Computed values

compound; space group; system; method; remark; result; measured
ScSbS2; P1; -; rev-vdW-DF2; -; volume 25 Å³ per atom; -
SrZnIn; P-6m2; -; DFT-r2SCAN; -; "permittivity at 633 nm (ε1) -9.9; permittivity at 633 nm (ε2) 14"; -
Bi4Si3O12; I-43d; nickel-on-bismuth substitution, 1 in every 8 substituted; r2SCAN+rVV10; -; largest spin moment on one atom 1.796 μB; -
Na3Tl4; R-3m; -; DFT-r2SCAN; -; net moment 0.0 μB per atom; -
MgMoO4; P2/c; -; DFT-r2SCAN; -; volume 12 Å³ per atom; MgMoO4 (C2/m): volume 13.23 Å³/atom (293 K, diffraction)
ScAl3B2N6; P3m1; at 10 GPa; DFT-r2SCAN; -; mean electron mass 0.97 electron masses; -
potassium selenide (110)/silicon(110) junction; -; -; r2SCAN+rVV10 with HSE06 band edges; -; "valence offset (film less substrate) -1.86 eV; conduction offset (film less substrate) -0.0120 eV"; -
SrSc2O4; Cmcm; -; DFT-r2SCAN; -; "bulk over shear modulus 1.80; longitudinal sound speed 7.69 km/s; transverse sound speed 4.34 km/s; mean sound speed 4.83 km/s; Debye temperature 618 K; minimum lattice thermal conductivity 1.7 W/(m K)"; -
TcPdAl2 (100); P4/mmm; -; DFT-r2SCAN; -; surface energy 2.2 J/m²; -
K2HfCl8; C2/m; -; r2SCAN+rVV10; -; "quadrupole coupling size (Hf) 157 MHz; highest NQR line (Hf) 31.9 MHz"; -
alpha-CV2; -; uniaxially strained by -1% along [100]; PET-OMAD-S (machine-learned potential); -; "energy relative to the unstrained cell 0.968 meV/atom; uniaxial stress, positive in tension -2.929 GPa"; -
SrCaBi2O6; R3; -2.25% (10-10) biaxial strain; DFT-PBEsol; -; "energy relative to the unstrained cell 6.484 meV/atom; mean in-plane stress, positive in tension -3.108 GPa"; -
Sb2S6O21; P-1; -; r2SCAN with spin–orbit coupling; -; "valence spin splitting 0.00 meV; valence spin splitting coefficient α 0.00 eV Å; conduction spin splitting 0.00 meV; conduction spin splitting coefficient α 0.00 eV Å"; -
TiTaC; C2/m; -; DFT-r2SCAN; -; "elastic constant (C44) 190 GPa; elastic constant (C55) 148 GPa; elastic constant (C66) 138 GPa; elastic constant (C15) 40.2 GPa; elastic constant (C25) 18.6 GPa; elastic constant (C35) -53.4 GPa"; -
ordered In0.5Al0.5Sb; P-4m2; magnesium-on-aluminum substitution, defect formation energy minimized over growth conditions; r2SCAN+rVV10 with HSE06 band edges; -; formation energy with Fermi level in mid gap 0.08 eV; -
Sc5In6; Immm; -; DFT-r2SCAN; -; "elastic constant (C11) 120 GPa; elastic constant (C12) 59.5 GPa; elastic constant (C13) 14.9 GPa; elastic constant (C22) 90.9 GPa; elastic constant (C23) 58.4 GPa; elastic constant (C33) 101 GPa"; -
Ba3Bi2RuO9; P-3c1; -; DFT-r2SCAN; "has imaginary modes; without LO-TO splitting"; top optical phonon 613 cm⁻¹; -
Sc5Pt4Zn; P4/mmm; -; DFT-PBEsol; -; density of states within about 0.2 eV of the Fermi level 0.593 states/eV per atom; -
BaSn2S3; Pm; -; r2SCAN+rVV10; -; "mean Bader basin volume (Ba) 25.5 Å³; mean Bader basin volume (Sn) 23.9 Å³; mean Bader basin volume (S) 29.0 Å³"; -
Aurivillius-phase Bi2W2O9; Pbcn; vacant tungsten site; r2SCAN with HSE06 band edges; -; "zero phonon line (hole capture at charge -6) 1.80 eV; relaxation energy (hole capture at charge -6) 0.86 eV; classical barrier to nonradiative capture (hole capture at charge -6) 0.26 eV; emission peak if radiative (hole capture at charge -6) 0.94 eV"; -
LiMnFeO4; Imma; -; r2SCAN+U; -; "effective density of valence states at 300 K 3.3e+19 per cm³; distance to the next valence band of its spin 0.23 eV; distance to the valence top of the other spin 0.99 eV"; -
C7H5CuN3O2; Pnma; -; r2SCAN+rVV10; -; magnetisation 0.063 T; -
TaRh2Cu; Fm-3m; -; DFT-r2SCAN; -; "interband ε2 (0.5 eV) 37; interband ε2 (0.75 eV) 44; interband ε2 (1 eV) 49; interband ε2 (1.25 eV) 44; interband ε2 (1.5 eV) 36; interband ε2 (2 eV) 12"; -
HfTiZnGa; I-4m2; -; MS1; -; volume 16 Å³ per atom; -